DFT results

According to r2SCAN+rVV10, a substitutionally disordered alloy of Ba2.688Sr0.312GeO [Pnma, orthorhombic] has a formation energy of -1.6 eV per atom.
At the r2SCAN+rVV10 level, platinum dioxide [R-3m, rhombohedral] shows a mean Bader basin volume (Pt) of 13.1 Å³ and a mean Bader basin volume (O) of 11.2 Å³.
At the r2SCAN meta-GGA level, GaRhRuNb [I-4m2, tetragonal] shows a colour CIELAB (L*) of 79, a colour CIELAB (a*) of 0.00, a colour CIELAB (b*) of -5 and a colour CIELAB (C*) of 5.
According to HSEsol, ScSb5Te9 [P3m1, trigonal] has a calculated smallest direct gap of 0.533 eV.
At the r2SCAN meta-GGA level, Ga2Zn2Mg [I4/mmm, tetragonal] shows a states at the Fermi level per eV per atom of its element (Zn 3d) of 0.008, a states at the Fermi level per eV per atom of its element (Ga 4s) of 0.049 and a states at the Fermi level per eV per atom of its element (Ga 4p) of 0.26.
At the r2SCAN+rVV10 level, CuCsSbSe3 [P21/m, monoclinic] shows an electrons per atom (filled shells, Sb 5p) of 2.4, an electrons per atom (filled shells, Se 4p) of 4.7 and a band centre from the Fermi level (filled shells, Se 4p) of -2.69 eV.
According to GAM, TlAg2NaSe2 [P-3m1, trigonal] has a shear modulus (Hill average) of 7.85 GPa, a Young's modulus (Hill average) of 21.25 GPa, an elastic constant C11 of 55.00 GPa, an elastic constant C12 of 35.28 GPa, an elastic constant C13 of 12.18 GPa and an elastic constant C33 of 23.24 GPa.
At the r2SCAN meta-GGA level, Cr4CoCuS8 [F-43m, cubic] shows a log moment slope with log volume of 0.58 and a hydrostatic bulk modulus of 93.4 GPa.
According to r2SCAN+rVV10, 2H-MoS2 [P63/mmc] has a mean on site force constant (Mo) of 419 N/m and a mean on site force constant (S) of 210 N/m.
At the r2SCAN meta-GGA level, PdPt2Cu [Imma] shows a nearest neighbours (Pd–Pt) of 2.71 Å and a nearest neighbours (Pt–Cu) of 2.71 Å.
At the r2SCAN meta-GGA level, SrLiP [P63/mmc, hexagonal] shows a hole mass (in the ab plane) of 0.55 m_e and a hole mass (along c) of 0.61 m_e.
According to r2SCAN meta-GGA, ZrGa2 [P6/mmm] has a volume of 18 Å³ per atom. When ZrGa2 (Cmmm) is measured, the volume is 17.69 Å³/atom (diffraction).
At the r2SCAN meta-GGA level, Cu4Se3Br [Pmn21] shows a calculated band gap of 0.0 eV.
At the r2SCAN meta-GGA level, AlVTi [C2/m, monoclinic] shows an elastic constant (C11) of 189 GPa, an elastic constant (C12) of 105 GPa, an elastic constant (C13) of 72.6 GPa, an elastic constant (C22) of 244 GPa, an elastic constant (C23) of 20.5 GPa and an elastic constant (C33) of 256 GPa.
At the r2SCAN shifted to the HSE06 gap level, KBaPO4 [Pnma] shows an onset of direct absorption at 1 per μm of 7.33 eV, a calculated onset above band gap of 0.42 eV, an onset of direct absorption at 10 per μm of 8.14 eV, a direct absorption at 589 nm of 0.00 per μm and an efficiency of an ideal solar cell 0.5 μm thick by direct absorption of 0.0 %.
According to DD-RSH-CAM, a vacant S site (Vac_S) in Zn2HgS3 [Fdd2, orthorhombic] (16b (0.02, 0.42, 0.62)) (remark: further charges may be stable) has a transition level above valence band (+2/0) of 1.25 eV and a transition level below conduction band (+2/0) of 1.36 eV.
According to r2SCAN meta-GGA, Hf3Ir2Au3 [P-62m] has a plasma frequency of 3.48 eV, a rms Fermi velocity of 4.27 ×10⁵ m/s, a resistivity times mean free path of 19.0 ×10⁻¹⁶ Ω m², a lowest plasma frequency of 2.99 eV, a highest plasma frequency of 3.70 eV and a resistivity times mean free path along best axis of 16.9 ×10⁻¹⁶ Ω m².
According to r2SCAN meta-GGA, Sc4GeP2 [Cmcm] has an electrons per atom (filled shells, P 3p) of 4.1 and a band centre from the Fermi level (filled shells, P 3p) of -3.34 eV.
At the r2SCAN meta-GGA level, Ru4Ag4O13 [F-43m, cubic] shows a bulk modulus of 142 GPa.
According to r2SCAN meta-GGA, Ru4Gd3Si12 [Cmce, orthorhombic] has a nearest neighbours (Ru–Si) of 2.33 Å and a nearest neighbours (Gd–Si) of 2.97 Å.
At the r2SCAN+rVV10 level, InSbSe3 [Cmc21, orthorhombic] shows a gap slope with pressure of -59.2 meV/GPa, a calculated gap slope with log volume of 1.76 eV, a calculated least direct gap slope with log volume of -0.14 eV and a hydrostatic bulk modulus of 29.7 GPa.
At the r2SCAN meta-GGA level, Mn3Ge5 [P-4n2, tetragonal] shows a largest atomic moment of 2.94 μB, a magnetisation of 0.00 T, a size of the spin polarisation at Fermi level of 3 % and a lead of parallel spins over the best other order of -123 meV per magnetic atom.
According to r2SCAN with HSE06 band edges, Ga on ZnO(000-1) (remark: this method failed its lab check) has an electron barrier of -0.33 eV and a hole barrier of 2.83 eV.
At the r2SCAN+rVV10 level, CsRuHBr6 [P-1] shows an electron effective mass of 38.00 electron masses.